First-principles data

[r2SCAN+rVV10] TlRuBrCl6 (space group P1, #1): effective mass of holes at an angle of 3° to [1−10] = 1.7 m_0, effective mass of holes at an angle of 27° to [11−1] = 14 m_0
[r2SCAN+rVV10] TiGe2 (010) on a SrCuAs (0001) substrate (remark: this method failed a lab check: work of separation): interface separation energy = 1.10 J/m^2
[r2SCAN+rVV10] PuTe2 (space group P4/nmm): average Bader charge of Pu = 1.54 e, average Bader charge of Te = -0.77 e
[r2SCAN] LaBi2O4I (space group P4/mmm, #123), absolute temperature 300 K: cubic anharmonic force as a percentage of the harmonic force at classical thermal displacements = 16, Γ_4ph as a percentage of Γ_total for heat-carrying phonons = 17, coherence contribution to lattice thermal conductivity in percent = 4
[r2SCAN] CuMgSi2O6 (space group C2/c, #15): effective hole mass parallel to b = 8.2 m_0, m_h* along [10−1] = 26 m_0
[r2SCAN+rVV10] La5PtSb2 (space group Pbam, #55): 5s orbital population per Sb atom (occupied states) = 1.5, centroid of the occupied Sb 5s PDOS (E_F = 0) = -9.40 eV, 5p orbital population per Sb atom (occupied states) = 3.7, centroid of the occupied Sb 5p PDOS (E_F = 0) = -2.67 eV
[PET-OMAD-S (machine-learned potential)] Sc4Sb2PTe (space group P4/mmm): minimum optical phonon frequency ω_min at the Γ point (imaginary modes negative) = 47.40 cm-1
[r2SCAN] SrPt5 (space group P6/mmm): Sr-site V_zz = 6.96 ×10²¹ V/m², asymmetry parameter of the electric field gradient at Sr = 0.00, Sr quadrupolar coupling constant C_Q (absolute value) = 51.3 MHz, highest Sr NQR frequency = 8.56 MHz
[HSE06] KCdSb (space group P4/nmm, #129), potassium self-interstitial (K_i): E(0/+) - E_VBM = 0.36 eV, E_CBM - E(0/+) = 0.01 eV
[r2SCAN+U+rVV10 shifted to the HSE06 gap] CuMnBr3 (space group P21/m): energy at which direct absorption first reaches 1 per micrometre = 3.58 eV, computed onset energy in excess of the band gap E_g = 0.27 eV, energy at which direct absorption first reaches 10 per micrometre = 4.08 eV, coefficient of direct absorption for 589 nm light = 0.00 per μm, limiting efficiency of a 0.5-micrometre-thick solar cell based on the direct absorption spectrum = 1.2 %
[r2SCAN+SOC] brizziite (NaSbO3), conduction-band electrons: thermoelectric power (TEP) at room temperature with doping of 1e+18 per cubic centimetre = -381 μV K⁻¹, thermoelectric power (TEP) at room temperature with doping of 1e+19 per cubic centimetre = -193 μV K⁻¹, thermoelectric power (TEP) at room temperature with doping of 1e+20 per cubic centimetre = -59 μV K⁻¹
[r2SCAN] Rh5Co7 (space group P3m1, #156): mean density of states in a window of roughly ±0.4 eV centred on E_F = 0.826 states/eV per atom, DOS spin polarization near E_F = -41.55 %, largest local magnetic moment (spin contribution) = 2.201 Bohr magnetons
[r2SCAN] LaZrZn4 (space group P6/mmm, #191): unscreened free-carrier plasma energy ħω_p = 3.18 eV, lowest unscreened intraband plasma energy over electric-field directions = 1.27 eV, ħω of the lowest plasmon = 13.08 eV, percentage of solar radiation absorbed by an opaque slab = 45 %, visible light transmittance of a 10 nm film = 26 %, width of the energy range where the principal components of Re ε differ in sign = 0.00 eV
[r2SCAN+U] MnOF (space group C2, #5): saturation magnetisation μ_0M_s = 1.44 T
[LDA] CsCl3 (space group R-3m, #166): minimum optical phonon frequency ω_min at the Γ point (imaginary modes negative) = 81.07 cm-1
[LDA] SrCaCuGa (space group Amm2): atomic volume = 25 Å³ per atom
[PBEsol+U] double perovskite Sr2NiMoO6 (space group I4/m, #87): band center of the strongest IR absorption = 602 cm-1, integrated intensity of the strongest infrared absorption band = 3517 km/mol, total infrared absorption intensity = 11390 km/mol, highest longitudinal-optic (LO) polar mode frequency = 752 cm-1
[r2SCAN+rVV10 with HSE06 band edges] Ag3NbS4 (space group P-43m, #215), silver on the niobium site (AgNb) (remark: further charges may be stable): number of unpaired electrons (q = +2) = 0.00, number of unpaired electrons (q = +1) = 3, number of unpaired electrons (q = 0) = 2, number of unpaired electrons (q = -1) = 3, number of unpaired electrons (q = -2) = 2, number of unpaired electrons (q = -3) = 1
[r2SCAN+rVV10] Rb3CaPb2Br9 (space group P-3m1, #164): computed band gap E_g = 3.3 eV
[rVV10] C8H8BrNO2 (space group P21, #4): computed direct gap E_g,dir = 2.476 eV
[PBEsol] chalcopyrite AgGaSe2: atomic volume = 24 Å³ per atom [experimental value: volume = 24.42 Å³/atom (diffraction)]
[HSE06] MnAl (space group Pm-3m), spins tetrahedral: largest local magnetic moment (spin contribution) = 3.393 Bohr magnetons [experimental value: MnAl (τ, P4/mmm): ordered moment = 1.94 μB (for Mn)]
[r2SCAN+rVV10] KBBr4 (space group Pmn21, #31): atomic volume = 30 Å³ per atom
[r2SCAN] Hf4AuGeN2 (space group P-6m2, #187): elastic modulus c11 = 286 GPa, elastic modulus c12 = 119 GPa, elastic modulus c13 = 138 GPa, elastic modulus c33 = 321 GPa, elastic modulus c44 = 101 GPa